First-principles data

Crystal  Space group  System  experimental value  Functional  Result
SrHg2Cd9  I41/amd  -  -  DFT-HSE06  calculated electronic band gap 0.0 eV
La3Zr  I4/mmm  -  -  DFT-r2SCAN  average volume of lanthanum atoms by Bader partitioning 30.8 Å³; average volume of zirconium atoms by Bader partitioning 36.3 Å³
PrCoC2  Cc  -  -  DFT-r2SCAN  density of electronic states at εF 0.16 per eV per atom
Sr2ScNpO6  P21/c  -  -  r2SCAN+U  2p orbital population per O atom (occupied states) 4.9; O 2p-band center vs. VBM (occupied states) -3.11 eV
TmBi2O4Br  P4/mmm  -0.75% biaxial strain in the (001) plane  -  DFT-PBEsol  net spin moment 0.2 μB/atom
La3CuO2S3  Pnma  -  volume = 19.20 Å³/atom (diffraction)  DFT-PBE  V/N 19 Å³/atom
Sr2P7Br  P213  -  -  DFT-r2SCAN  D_calc 3.24 g cm⁻³
TaNb2WSe8  Pmm2  -  -  r2SCAN+SOC  density of states within about 0.4 eV of the Fermi energy 0.522 states/eV per atom
V2GaGe2  Cmce  -  -  DFT-r2SCAN  EFG Vzz (Ga) 13.9 ×10²¹ V/m²; electric field gradient asymmetry η at the gallium nucleus 0.41; unsigned quadrupole coupling constant (QCC) of Ga 57.7 MHz; max. NQR freq. (Ga) 29.6 MHz
ordered Sn0.5Ge0.5O2  Cmmm  -2.4% biaxial strain in the (100) plane  -  TPSS  directional harmonic mean hole mass ⟨1/mh*⟩⁻¹ 1.306 m₀; E_strain 25.34 meV/atom; average of the two in-plane principal stresses (tension taken as positive) -13.55 GPa
Sr3(BO3)P  P63/mmc  (10-11) face, terminated by half a plane of P, with Sr beneath, from the bulk band edges  -  DFT-r2SCAN  valence band maximum below the vacuum level 3.0 eV
P-6m2 InSe(0001) on P-3m1 TiS2(0001)  -  -  -  r2SCAN+rVV10  work of separation 0.251 J m⁻²; shortest film–substrate distance 3.42 angstrom; dipole potential step across the interface -0.369 eV
CaAlSiO4F  C2/c  -  -  DFT-r2SCAN  11 component of the elastic stiffness tensor in Voigt notation 250 GPa; 12 component of the elastic stiffness tensor in Voigt notation 84.1 GPa; 13 component of the elastic stiffness tensor in Voigt notation 71.8 GPa; 22 component of the elastic stiffness tensor in Voigt notation 355 GPa; 23 component of the elastic stiffness tensor in Voigt notation 82.2 GPa; 33 component of the elastic stiffness tensor in Voigt notation 230 GPa
Sc2TiIn3  Cmmm  -  -  DFT-r2SCAN  EFG Vzz (Ti) -0.36 ×10²¹ V/m²; electric field gradient asymmetry η at the titanium nucleus 0.80; unsigned quadrupole coupling constant (QCC) of Ti 2.17 MHz; max. NQR freq. (Ti) 0.433 MHz
Ba2Au3ZnGe4  P-4m2  -  -  DFT-r2SCAN  σ_abs/V for a small spherical nanoparticle in water at λ = 400–700 nm 19 μm²/μm³; σ_abs/V for a small spherical nanoparticle in water at λ = 700–1350 nm 7.0 μm²/μm³
strontium selenite (SrSeO3)  P1  -  -  DFT-r2SCAN  me* at 28° from [1−10] 2.7 m₀; me* at 10° from [110] 5.5 m₀; electron effective mass at 10° from the normal to the ab plane 15 m₀